Computed values

Task: estimate the r²SCAN result for Ca$_{2}$Pd$_{2}$Al$_{3}$ (space group C2/m, no. 12).
Answer: elastic constant C$_{46}$ 2.1 GPa

Task: estimate the r²SCAN result for Ag$_{2}$CuAlS$_{4}$ (space group I$\bar{4}$, no. 82).
Answer: absolute value of the nuclear quadrupole coupling constant of aluminum 0.579 MHz, highest-frequency Al NQR line 0.174 MHz, principal component of the electric field gradient at the sulfur site -0.92 ×10²¹ V/m², (V$_{xx}$ − V$_{yy}$)/V$_{zz}$ at the S site 0.22, absolute value of the nuclear quadrupole coupling constant of sulfur 1.54 MHz and highest-frequency S NQR line 0.775 MHz

Q: What does r²SCAN give for Sr$_{2}$PtAgN (space group P4/mmm, no. 123)?
A: The density of states at the Fermi level with spin-orbit coupling is 0.35 per eV per atom.

Q: What does AM05 give for Heusler Co$_{2}$TiAl?
A: The m$_{spin}$(Co) is 0.51 μB.
In the lab, it shows an ordered moment of 0.35 μB (for Co).

Q: What does r2SCAN+rVV10 give for KNaSnS$_{3}$ (space group Cmcm, no. 63)?
A: The occupied S 3p band centre relative to the VBM is -1.81 eV.

Task: estimate the HSE06 result for Cs$_{2}$UNpS$_{4}$ (space group P2/m, no. 10).
Answer: calculated band-gap energy 0.52 eV

Task: estimate the r²SCAN result for KInGe$_{2}$O$_{6}$ (space group C2/c, no. 15).
Answer: Ge 4s electron count per atom (filled states) 0.5, occupied Ge 4s band centre relative to the VBM -7.01 eV, Ge 4p electron count per atom (filled states) 1.0, occupied Ge 4p band centre relative to the VBM -3.73 eV, O 2p electron count per atom (filled states) 5.0 and occupied O 2p band centre relative to the VBM -1.95 eV

Task: estimate the r²SCAN result for Zr$_{5}$In (space group P$\bar{6}$2m, no. 189).
Answer: Zr 4d electron count per atom (filled states) 3.1, barycentre of the filled part of the Zr 4d band referenced to the Fermi energy -1.42 eV, In 5s electron count per atom (filled states) 1.1, barycentre of the filled part of the In 5s band referenced to the Fermi energy -6.20 eV, In 5p electron count per atom (filled states) 2.4 and barycentre of the filled part of the In 5p band referenced to the Fermi energy -2.39 eV

Task: estimate the r²SCAN result for a Te$_{\mathrm{Sb}}$ center in BaCuSb (space group P6$_{3}$/mmc, no. 194) (1 out of 8).
Answer: unit-cell parameter a 4.584 angstrom, unit-cell edge length c 9.629 angstrom, average distance from the impurity site to the 3 nearest atoms 2.753 angstrom and per-atom volume change ΔV/V$_{0}$ 0.027 %

Task: estimate the r2SCAN+rVV10 result for Cs$_{2}$LiCl$_{3}$ (space group Cmcm, no. 63).
Answer: calculated smallest valence-to-conduction band separation at the same k-point 5.88 eV

Q: What does r²SCAN give for YScZn (space group P6$_{3}$/mmc, no. 194)?
A: The ε$_{2}$^inter(3 eV) is 11 and the ε$_{2}$^inter(5 eV) is 4.7.

Q: What does r²SCAN give for K$_{2}$HgZnF$_{6}$ (space group Fm$\bar{3}$m, no. 225)?
A: The nearest-neighbour bond length d(Zn–F) is 2.01 angstrom, the nearest-neighbour bond length d(Hg–F) is 2.27 angstrom and the nearest-neighbour bond length d(K–F) is 3.02 angstrom.

Q: What does r²SCAN give for LaAu$_{2}$Ga$_{2}$ (space group I4/mmm, no. 139)?
A: The Fermi-level DOS projected onto La 5d orbitals (per eV per La atom) is 0.72, the Fermi-level DOS projected onto La 4f orbitals (per eV per La atom) is 0.11, the Fermi-level DOS projected onto Au 5d orbitals (per eV per Au atom) is 0.098, the Fermi-level DOS projected onto Ga 4s orbitals (per eV per Ga atom) is 0.036 and the Fermi-level DOS projected onto Ga 4p orbitals (per eV per Ga atom) is 0.38.

Q: What does r²SCAN give for LaIn$_{2}$Ga$_{2}$ (space group I4/mmm, no. 139)?
A: The atomic volume is 23.7 Å³ per atom.

Q: What does r²SCAN give for β-PdH?
A: The density is 10.33 g/cc, the cohesive energy (E$_{coh}$) is 3.27 eV/atom and the total DOS at the Fermi energy is 0.225 per eV per atom.
Experimentally, PdH (Fm-3m) has a cohesive energy of 3.29 eV per atom.

Q: What does phonons at Γ and the response to a field (r2SCAN+rVV10) give for ZnSnF$_{4}$ (space group P$\bar{1}$, no. 2)?
A: The static dielectric constant ε$_{s}$ (AMSET input) is 25.3 and the effective polar phonon energy is 39 meV.

Task: estimate the r2SCAN+rVV10 result for YIrBi (space group F$\bar{4}$3m, no. 216).
Answer: bare intraband plasma frequency ħω_p 4.22 eV, lowest volume plasmon energy E$_{p}$ 1.38 eV, optical transparency window width ΔE above the plasmon 0.00 eV, percentage of solar radiation absorbed by an opaque slab 56 %, daylight transmittance of a 10 nm film 38 % and average interband ε₂ between 800 and 2500 nm 10

Task: estimate the PBEsol+U result for Sr$_{2}$CuO$_{2}$F$_{2}$ (space group I4/mmm, no. 139).
Answer: high-frequency dielectric constant ε$_{∞}$ 5.91, lattice contribution to the static dielectric constant 6.29, refractive index 2.43, optical anisotropy Δn 1.000, below-bandgap Fresnel reflectance 0.174 and electronic polarizability 14.7 Å³ per formula unit

Task: estimate the r²SCAN result for fergusonite LuTaO$_{4}$ (space group C2/c, no. 15) (evaluated at temperature T = 300 K).
Answer: lattice thermal conductivity κ$_{L}$ 5.8 W/m-K, isotopically pure κ$_{ph}$ 5.8 W/m-K, lattice thermal conductivity at a crystallite size of 100 nm 4.2 W/m-K, thermal diffusivity α (lattice only) 2.2 mm²/s, isochoric volumetric heat capacity 2.66 MJ/(m³ K) and heat-capacity-weighted phonon–phonon linewidth in per cent of frequency 2.3

Q: What does TM give for ScInZnSe$_{3}$ (space group Cmcm, no. 63)?
A: The ΔH$_{f}$ is -0.99 eV/atom.

Task: estimate the r2SCAN+U result for Ca3Mo2O7 (space group Cc) (at 600 K).
Answer: 50% thermal conductivity accumulation frequency at 100 nm grain size 72 cm⁻¹ and 90% thermal conductivity accumulation frequency at 100 nm grain size 237 cm⁻¹

Q: What does r²SCAN give for CuAl$_{2}$CrTi$_{2}$S$_{8}$ (space group Cm, no. 8) (evaluated at temperature T = 600 K)?
A: The 3rd-order/2nd-order force ratio in percent for thermal displacements with classical statistics is 26, the percent of heat-carrying phonon scattering due to four-phonon processes is 9 and the 100 × κ$_{C}$/(κ$_{P}$ + κ$_{C}$) is 8.

Task: estimate the r²SCAN result for Ta$_{3}$S$_{5}$ (space group P1, no. 1).
Answer: plasma energy 0.48 eV, √⟨v_F²⟩ 1.79 ×10⁵ m/s, bulk resistivity × electron mean free path 437 ×10⁻¹⁶ Ω m², ω$_{p}$,min 0.34 eV, ω$_{p}$,max 0.59 eV and figure of merit ρλ along the optimal transport axis 313 ×10⁻¹⁶ Ω m²

Task: estimate the r²SCAN result for Eu5Nb4O15 (space group P-3m1).
Answer: plasma energy 0.60 eV, √⟨v_F²⟩ 0.80 ×10⁵ m/s, bulk resistivity × electron mean free path 181 ×10⁻¹⁶ Ω m², ω$_{p}$,min 0.28 eV, ω$_{p}$,max 0.71 eV and figure of merit ρλ along the optimal transport axis 132 ×10⁻¹⁶ Ω m²

Q: What does r2SCAN+rVV10 give for the (010) facet of LiAgSe$_{2}$ (space group P2$_{1}$/c, no. 14)?
A: The valence band maximum below the vacuum level is 4.83 eV.

Task: estimate the r2SCAN+rVV10 result for SrMgBiF (space group P4/nmm, no. 129) (evaluated at temperature T = 600 K).
Answer: 3rd-order/2nd-order force ratio in percent for thermal displacements with classical statistics 29, percent of heat-carrying phonon scattering due to four-phonon processes 15 and 100 × κ$_{C}$/(κ$_{P}$ + κ$_{C}$) 11

Q: What does r2SCAN+rVV10 give for PdSiSe3 (space group C2/m) (-2% uniaxial strain along [100])?
A: The unit-cell parameter a is 14.33 angstrom, the b lattice parameter is 3.584 angstrom, the unit-cell edge length c is 9.557 angstrom, the density is 5.205 g/cc, the average nearest-neighbor distance is 2.321 angstrom and the distance from silicon to the closest atom in its first coordination shell is 2.278 angstrom.

Q: What does HSE06 give for In$_{4}$Sb$_{3}$P (space group I$\bar{4}$2m, no. 121)?
A: The calculated band-gap energy is 0.51 eV.

Task: estimate the SevenNet-0 (machine-learned potential) result for K2SeI4 (space group I4/mmm).
Answer: wavenumber of the lowest-lying optical phonon at the Brillouin zone centre (negative if imaginary) 27.25 cm⁻¹

Task: estimate the r²SCAN result for Sc$_{5}$Sb$_{4}$Se (space group Immm, no. 71).
Answer: elongation of the Wulff shape 1.01, flatness of the crystal's equilibrium form 1.004, mean surface energy of the equilibrium morphology 0.53 J/m², energy of formation for a particle 5 nanometres in size -1.139 eV/atom and sphericity Ψ of the equilibrium particle shape 0.81

Task: estimate the r²SCAN result for amorphous W45Al25Hf15Si15 (remark: a learned potential made the glass; some cells are partly ordered; this method failed its lab check).
Answer: thermal conductivity at 100 K 1.54 W/m-K, thermal conductivity at 150 K 2.18 W/m-K, thermal conductivity at 200 K 2.79 W/m-K, thermal conductivity at 250 K 3.39 W/m-K, thermal conductivity at 400 K 5.20 W/m-K and thermal conductivity at 500 K 6.42 W/m-K

Task: estimate the HSE06 result for Cu$_{2}$Ga$_{2}$STe$_{3}$ (space group C2, no. 5) (+3.6% [100]/[010] shear strain).
Answer: wavenumber of the lowest-lying optical phonon at the Brillouin zone centre (negative if imaginary) 61.14 cm⁻¹